First-principles data

| Crystal | Symmetry | Case | Method | Remark | Result | experimental value |
|---|---|---|---|---|---|---|
| GaCrSe2 | Fd-3m, cubic | - | PBE | - | enthalpy of formation -0.38 eV/atom | - |
| TiMoVC2 | R3m, rhombohedral | - | PBEsol | - | lowest ω_opt(Γ) (< 0 if imaginary) 156.0 cm-1; phonon resistivity ρ_ph perpendicular to c at T = 300 K 19.91 μΩ cm; phonon-induced electrical resistivity in the c direction at 300 K 19.14 μΩ cm; e-ph coupling constant 0.331; mean free path l_e of conduction electrons at 300 K 7.593 nm | - |
| KHF2 | Pnnm, orthorhombic | - | HSE06 | - | computed VBM–CBM gap 8.97 eV | - |
| Cu2B2S3 | C2/m, monoclinic | no spin | PBE | - | cell volume per atom 15.4 Å^3/atom | - |
| Cs2BeGeSe4 | Fddd, orthorhombic | gap: HSE06, wavelength: 345, thickness: 500 | r²SCAN+rVV10 | - | computed Kane parameter E_p for the transition across the lowest direct bandgap 0.01 eV | - |
| BaC4O4 | C2/m, monoclinic | - | r2SCAN | - | r2SCAN high-frequency relative permittivity 3.06 | - |
| YP | Fm-3m, cubic | - | r2SCAN | - | cell volume per atom 22.9 Å^3/atom | volume = 22.57 Å³/atom (diffraction) |
| SrBr2 | C2/m, monoclinic | - | r²SCAN, harmonic | - | lowest Γ-point optical phonon frequency (r2SCAN, negative if imaginary) 20 cm-1; max. phonon frequency at q = 0 (r2SCAN, without NAC) 151 cm-1; softest cell-doubling zone-boundary phonon in r2SCAN (imaginary frequencies given as negative) 14 cm-1; frequency of the leading phonon instability in r²SCAN (negative, 0 if no mode is unstable) 0 cm-1; phonon cutoff frequency from r2SCAN 182 cm-1; mean vibrational frequency from the r²SCAN functional 96 cm-1 | - |
| TaSiC2 | P-4m2, tetragonal | - | LDA | - | enthalpy of formation 0.05 eV/atom | - |
| LaAl2Ge2 | P-3m1, trigonal | - | WC | doubtful: it includes the strain energy of another functional's geometry | enthalpy of formation -0.50 eV/atom | - |
| VN4Br2 | I4/mmm, tetragonal | - | r²SCAN+rVV10 | - | magnetic moment per atom 0.00 Bohr magnetons per atom | - |
| antifluorite Na2Se | Fm-3m | +1.5% uniaxial strain along [001] | PET-OMAD-S (machine-learned potential) | - | average κ_L at 300 K 3.233 W/mK; κ_lat ⊥ c at 300 K 3.230 W/mK; lattice thermal conductivity κ_L along c at 300 K 3.240 W/mK; mean phonon thermal conductivity κ_ph at 300 K, excluding phonon-isotope scattering 3.261 W/mK | - |